Simulation summary

| crystal | space group | case | functional | remark | calculated band gap [eV] | experiment |
|---|---|---|---|---|---|---|
| Na2Li2SeTe | P4mm, No. 99 | - | DFT-PBEsol | - | 1.97 | - |
| C18H13F3INO2 | P-1 | - | r2SCAN+rVV10 | - | 2.73 | - |
| BaTeO4 (barium tellurate) | Pbcn, No. 60 | - | DFT-HSE06 | - | 4.22 | - |
| NbS2 (niobium disulfide) | R3m, No. 160 | - | DFT-HSE06 | - | 0.00 | NbS2 (P63/mmc): band gap 0 eV (a metal, no gap) |
| HgTe2O5 | Pbcn | - | DFT-HSE06 | - | 3.13 | - |
| BaSrCu4O4 (barium strontium copper oxide) | I-4m2, No. 119 | - | LDA+U | - | 2.00 | - |
| La8PdTa6TeO32 | P1 | - | r2SCANh | - | 2.31 | - |
| Ta12RhAuSb2 (tantalum rhodium gold antimonide) | Pmm2, No. 25 | -0.8% biaxial strain in the (001) plane | DFT-HSE06 | - | 0.00 | - |
| RbSc2Cl6 (rubidium scandium chloride) | C2/m, No. 12 | - | r2SCAN+rVV10 | - | 0.78 | - |
| BaAg2GeS3Se | P21 | - | mBEEF | - | 1.08 | - |
| Li2CaMgBr4Cl2 | P1, No. 1 | +2% uniaxial strain along [010], other dimensions held | DFT-HSE06 | - | 5.74 | - |
| intermetallic TaNbRu | Fmmm, No. 69 | - | HSE12s+SOC | - | 0.00 | - |
| TlGaCl6 (thallium gallium chloride) | R-3, No. 148 | - | DFT-HSE06 | - | 2.24 | - |
| intermetallic Lu5Ru4In | P4/mmm, No. 123 | on the lattice of Sc5Ru4In | HSEsol+SOC | - | 0.00 | - |
| V5P3 (vanadium phosphide) | P63/mcm, No. 193 | - | DFT-r2SCAN | - | 0.00 | - |
| InMnGaF6 (indium manganese gallium fluoride) | P312, No. 149 | - | DFT-r2SCAN | doubtful: two programs disagree under PBEsol | 3.09 | - |